Task: estimate the HSE06 result for CSi5 (space group R32, rhombohedral) (under biaxial strain of -1% in the (0001) plane).
Answer: calculated minimum direct energy gap 1.390 eV, strain energy per atom 3.223 meV per atom and mean biaxial stress (tension positive) -3.232 GPa

Q: What does r²SCAN give for Zr2NiRuSb2 (space group I-42d)?
A: The Vzz at the Sb nucleus is -6.57 ×10²¹ V/m², the electric field gradient asymmetry η at the antimony nucleus is 0.95, the Sb quadrupolar coupling constant CQ (absolute value) is 86.3 MHz and the frequency of the uppermost Sb NQR line is 23.0 MHz.

Q: What does r2SCAN with HSE06 band edges give for a V_O center in Sn(SO3)2 (space group P21/c, monoclinic) (4e (0.27, 0.16, 0.21))?
A: The zero-phonon line energy E_ZPL for capture of an electron by the defect with charge +1 is 2.59 eV, the Franck-Condon shift dFC for capture of an electron by a center of charge +1 is 1.32 eV, the avg. phonon energy (e⁻ capture at q = +1) is 62 meV, the classical barrier for nonradiative electron capture in the +1 charge state is 0.30 eV, the PL peak position for radiative electron capture by the +1 charge state is 1.26 eV and the luminescence band width at 300 K for capture of an electron by the defect with charge +1 is 0.74 eV.

Task: estimate the r2SCAN+rVV10 result for BaAs (space group P-62m, hexagonal).
Answer: stiffness coefficient c11 59.2 GPa, stiffness coefficient c12 30.1 GPa, stiffness coefficient c13 26.5 GPa, stiffness coefficient c33 57.4 GPa and stiffness coefficient c44 23.6 GPa

Task: estimate the r²SCAN result for Cu3TiTe2Se2 (space group Cmm2, orthorhombic).
Answer: modulus of rigidity (G) 16.5 GPa, Young's modulus of elasticity 42.2 GPa, Poisson ratio (ν) 0.28, volumetric mass density 5.62 g/cm3, bulk modulus −V(∂P/∂V) 30.9 GPa and Ranganathan–Ostoja-Starzewski anisotropy index 0.49

Q: What does r2SCAN + spin-orbit coupling give for MnPdAu (space group Cm)?
A: The magnetocrystalline anisotropy coefficient is 1.52 MJ/m³ and the magnetic anisotropy energy (MAE) is 0.45 meV per magnetic atom.

Q: What does HSE06 give for Al3B4P5As2 (space group Imm2, orthorhombic) (under biaxial strain of -1.5% in the (010) plane)?
A: The calculated VBM–CBM gap is 0.16 eV.

Task: estimate the HSE06 result for the As_Si-Sc_Si complex in 4H-SiC (space group P63mc, hexagonal).
Answer: E_bind for As_Si^+1 + Sc_Si^0 -> (As_Si–Sc_Si)^+1 (positive means attraction) 0.12 eV and E_bind for As_Si^+1 + Sc_Si^-1 -> (As_Si–Sc_Si)^0 (positive means attraction) 0.39 eV

Task: estimate the r2SCAN+rVV10 result for Cmcm SrSn(010) on P-31m SrSb2O6(10-11) (remark: this method failed a lab check: work of separation).
Answer: interface separation energy 1.76 J m-2

Q: What does r²SCAN give for Sn5(PO4)6 (space group R-3, rhombohedral) (remark: has imaginary modes; without LO-TO splitting)?
A: The highest optical phonon frequency at Γ is 1214 cm⁻¹.

Task: estimate the r²SCAN result for Ba3Cu2O4F2 (space group I4/mmm, tetragonal) (remark: without LO-TO splitting).
Answer: highest optical phonon frequency at Γ 488 cm⁻¹

Task: estimate the r²SCAN result for VWMo2 (space group P4/mmm, tetragonal).
Answer: volume-normalised absorption cross-section of a small spherical particle in water over 400–700 nm 11 μm²/μm³ and volume-normalised absorption cross-section of a small spherical particle in water over 700–1350 nm 4.0 μm²/μm³

Task: estimate the r2SCAN with HSE06 band edges result for Sm on Ag's site in Ag2Ta4O11 (space group R-3c) (in equilibrium with the phases into which the crystal would decompose) (remark: further charges may be stable).
Answer: formation energy at the VBM for charge state +2 -2.88 eV, formation energy at the VBM for charge state +1 1.24 eV and formation energy at the VBM for charge state 0 5.37 eV

Task: estimate the LAK result for A15 V3Sb.
Answer: atomic volume 15.3 Å3/atom
Measurements on V3Sb (Pm-3n) find a volume of 14.71 Å³/atom (diffraction).

Task: estimate the r²SCAN result for Y2Pt2S7 (space group Fd-3m, cubic).
Answer: E_hull 82 meV per atom, cohesive energy 4.92 eV per atom, volumetric mass density 5.84 g/cm3 and formation energy with SOC -1.259 eV per atom

Task: estimate the r²SCAN result for YAu2Si2 (space group I4/mmm, tetragonal).
Answer: wavelength of the reflectance dip 650 nm and reflectivity at the dip 47 %

Task: estimate the r²SCAN result for TcOF2 (space group Pnna, orthorhombic).
Answer: mh* (∥ b) 0.86 mₑ, hole eff. mass (c direction) 11 mₑ and hole effective mass along the a axis 26 mₑ

Q: What does r²SCAN give for W5Ge3 (space group I4/mcm, tetragonal) (+1.5% [100]/[001] shear strain)?
A: The DOS near EF (about ±0.4 eV) is 0.580 states/eV per atom, the strain energy per atom is 0.840 meV per atom and the shear stress σs is 1.197 GPa.

Q: What does r²SCAN give for Sc3NbCo8 (space group R3m, rhombohedral)?
A: The E_form is -0.20 eV per atom.

Q: What does r2SCAN+rVV10 give for InGa4Sb5 (space group R3m)?
A: The calculated VBM–CBM gap is 0.13 eV.

Q: What does r²SCAN give for CdIn2F8 (space group C2/m, monoclinic)?
A: The density-of-states mass of conduction electrons is 0.46 mₑ, the electron effective density of states (Nc) at 300 K is 7.7e+18 cm⁻³, the energy difference between the first and second conduction bands is 4.00 eV, the effective mass (holes) is 6.0 mₑ, the density-of-states mass md* for holes is 8.8 mₑ and the effective density of states at the valence band edge at 300 K is 6.5e+20 cm⁻³.

Q: What does r²SCAN give for γ-MoNi3?
A: The resistivity × MFP, worst axis is 28.7 ×10⁻¹⁶ Ω m².

Task: estimate the PBEsol result for RuB (space group P-6m2) (+3.6% biaxial strain in the (11-20) plane, other dimensions held) (remark: without LO-TO splitting).
Answer: highest optical phonon frequency at Γ 487 cm⁻¹

Task: estimate the r2SCAN+rVV10 result for Cs4YNp3S8 (space group R-3m, rhombohedral).
Answer: unsigned on-site spin magnetic moment (Np, w/ SOC) 3.52 μB and total spin moment M_spin with spin–orbit coupling (SOC) 11.62 μB per formula unit

Task: estimate the r2SCAN+U shifted to the HSE06 gap result for Li2MnV(P2O7)2 (space group P1).
Answer: calculated offset of the absorption onset above the band gap 0.07 eV, direct optical absorption onset E_onset at 10 μm⁻¹ 2.19 eV, α_dir(589 nm) 0.00 per μm and ideal solar cell efficiency for a 0.5 μm thick absorber with direct absorption only 9.3 %

Task: estimate the r²SCAN result for Sr3CrN4 (space group Pnma, orthorhombic).
Answer: energy offset between the first and second valence bands 0.00 eV

Task: estimate the MACE-MPA-0 (machine-learned potential) result for Ba4GeP (space group P4/mmm, tetragonal) (+1.8% [110]/[001] shear strain) (remark: without LO-TO splitting).
Answer: highest optical phonon frequency at Γ 147 cm⁻¹

Q: What does PET-OMat-S (machine-learned potential) give for CaC2N2Se2 (space group C2/c, monoclinic)?
A: The atomic volume is 19.6 Å3/atom.

Q: What does r²SCAN give for Ge3Si (space group P-4m2, tetragonal)?
A: The Ge 4s electron count per atom (filled states) is 1.3, the occupied Ge 4s band center relative to the valence band maximum is -9.37 eV, the Ge 4p electron count per atom (filled states) is 2.7, the occupied Ge 4p band center relative to the valence band maximum is -3.76 eV, the Si 3p electron count per atom (filled states) is 2.7 and the occupied Si 3p band center relative to the valence band maximum is -3.95 eV.

Task: estimate the r2SCAN+rVV10 result for C22H32NiO4P2S4 (space group P-1).
Answer: stiffness coefficient c24 -4.0 GPa, stiffness coefficient c25 1.9 GPa, stiffness coefficient c26 0.8 GPa, stiffness coefficient c34 -4.1 GPa, stiffness coefficient c35 3.0 GPa and stiffness coefficient c36 -1.2 GPa

Task: estimate the r2SCAN with HSE06 band edges result for a Cl_O center in ZnV2O6 (space group Pbcn, orthorhombic) (8d (0.08, 0.12, 0.6), at the defect's most favourable chemical potentials).
Answer: formation energy at the VBM for charge state +1 -0.29 eV and formation energy at the VBM for charge state 0 2.12 eV

Q: What does r2SCAN + spin-orbit coupling give for electrons in TbVO4 (space group I41/amd)?
A: The peak thermoelectric power factor per relaxation time at 300 K is 4.4 ×10¹⁰ W/(m K² s), the peak thermoelectric power factor per relaxation time at 600 K is 12 ×10¹⁰ W/(m K² s) and the peak thermoelectric power factor per relaxation time at 900 K is 20 ×10¹⁰ W/(m K² s).